First-principles data

crystal, symmetry, system, method, remark, result, lab value
zirconium nickel platinum germanide (Zr4NiPt3Ge4), No. 6, +1.5% uniaxial deformation along [010], DFT (PBEsol), -, "density of states within about 0.4 eV of the Fermi energy 0.350 states/eV per atom; strain-induced change in total energy 2.112 meV per atom; σ (uniaxial, tension positive) 2.818 GPa", -
Cr-Ni compound Cr4Ni, No. 69, "(0 0 1) surface, 9.9 Å thick layer", HSE06 hybrid DFT, -, work function Φ 5.02 eV, -
calcium aluminum oxide (Ca2AlO4), No. 139, -, r2SCAN meta-GGA, -, maximum atomic magnetic moment μ_max 0.25 Bohr magnetons; μ_0M_s 0.15 T; absolute value of the spin polarization at E_F 96 %; energy of the lowest non-ferromagnetic order relative to the ferromagnetic state 10 meV per magnetic atom, -
indium gold bismuth antimonide (In2Au4BiSb), No. 38, "(1,1) superlattice", WC, -, density of states within about 0.4 eV of the Fermi energy 0.389 states/eV per atom, -
P63/mmc Ti(10-10) on I4/mmm Ba2ZrO4(001), -, -, r2SCAN+rVV10, this method failed a lab check: work of separation, work of separation W_sep 1.77 J m-2, -
ordered Mg0.25Zn0.75S, No. 215, "(2 1 0) surface, terminated by a half layer of Zn, with a half layer of S, Zn (out of MgZn) and 2 S beneath, from the bulk band edges", r2SCAN meta-GGA, -, surface ionization energy 6.18 eV, -
Ti-Fe-Zn compound TiFeZn4, No. 216, -, r2SCAN meta-GGA, -, absorption cross section per unit volume of a small sphere in water from 400 to 700 nm 18 μm²/μm³; absorption cross section per unit volume of a small sphere in water from 700 to 1350 nm 3.2 μm²/μm³, -
Nb5Ru6In, P2/m, -, r2SCAN meta-GGA, -, color coordinate L* 81; CIE a* 0.00; b* coordinate in CIELAB colour space -1; chroma (C*_ab) 1, -
indium aluminum nitride (In2AlN3), No. 156, ε_biax = -3% in the (0001) plane, M06-HF, -, calculated energy gap 7.55 eV, -
thallium aluminum plutonium oxide (Tl2AlPu3O12), No. 12, -, r2SCAN meta-GGA, -, hole effective mass at 23° from the c* axis 18 m₀; hole effective mass along the b axis 26 m₀, -
KWSbO6, Ima2, "temperature: 300, mass of: K, mass: 204.4", "Boltzmann equation in r2SCAN, with K's mass set to 204.4", -, "average lattice thermal conductivity at room temperature (BTE, r2SCAN) with the atomic mass of one element changed 1.88 W m⁻¹ K⁻¹; largest eigenvalue of κ_lat (r2SCAN, phonon BTE, T = 300 K, one element's mass altered) 2.18 W m⁻¹ K⁻¹; minimum over directions of the lattice thermal conductivity κ_l at room temperature from r2SCAN Boltzmann transport with mass substitution on one element 1.60 W m⁻¹ K⁻¹; κ_lat anisotropy ratio (max/min) at room temperature from the r2SCAN phonon BTE with mass substitution on a single element 1.36; κ_lat (avg., isotopically pure, 300 K, r2SCAN-BTE, mass of one element modified) 1.89 W m⁻¹ K⁻¹; mean phonon Γ/ω at room temperature (r2SCAN BTE, atomic mass of one species altered) 2.77 %", -
Hf-In compound Hf3In4, No. 127, -, r2SCAN meta-GGA, -, absorptive part of the interband relative permittivity at 0.5 eV 67; absorptive part of the interband relative permittivity at 0.75 eV 59; absorptive part of the interband relative permittivity at 1 eV 44; absorptive part of the interband relative permittivity at 1.25 eV 34; absorptive part of the interband relative permittivity at 1.5 eV 26; absorptive part of the interband relative permittivity at 2 eV 26, -
As2HfNbTe2, No. 44, -, r2SCAN meta-GGA, -, orbital-resolved DOS at E_F for Hf 5d (eV⁻¹ per Hf atom) 0.34; orbital-resolved DOS at E_F for Nb 4d (eV⁻¹ per Nb atom) 0.66; orbital-resolved DOS at E_F for As 4s (eV⁻¹ per As atom) 0.031; orbital-resolved DOS at E_F for As 4p (eV⁻¹ per As atom) 0.21; orbital-resolved DOS at E_F for Te 5s (eV⁻¹ per Te atom) 0.013; orbital-resolved DOS at E_F for Te 5p (eV⁻¹ per Te atom) 0.34, -
LAO, No. 74, -, r2SCAN meta-GGA, -, cell volume per atom 10.9 Å³ per atom, LaAlO3 (Pm-3m): volume 11.11 Å³/atom (diffraction)
orthorhombic silver sulphate, -, substitutional nitrogen on the oxygen site, HSE06 hybrid DFT, -, trap level E_t − E_v (0/+) 0.40 eV; trap depth E_c − E_t (0/+) 2.61 eV; trap level E_t − E_v (-/0) 1.24 eV; trap depth E_c − E_t (-/0) 1.77 eV, -
lithium triniobate, No. 63, interstitial niobium, HSE06 hybrid DFT, -, trap level E_t − E_v (4+/5+) 2.85 eV; trap depth E_c − E_t (4+/5+) 1.30 eV; trap level E_t − E_v (3+/4+) 3.48 eV; trap depth E_c − E_t (3+/4+) 0.67 eV; trap level E_t − E_v (2+/3+) 3.86 eV; trap depth E_c − E_t (2+/3+) 0.29 eV, -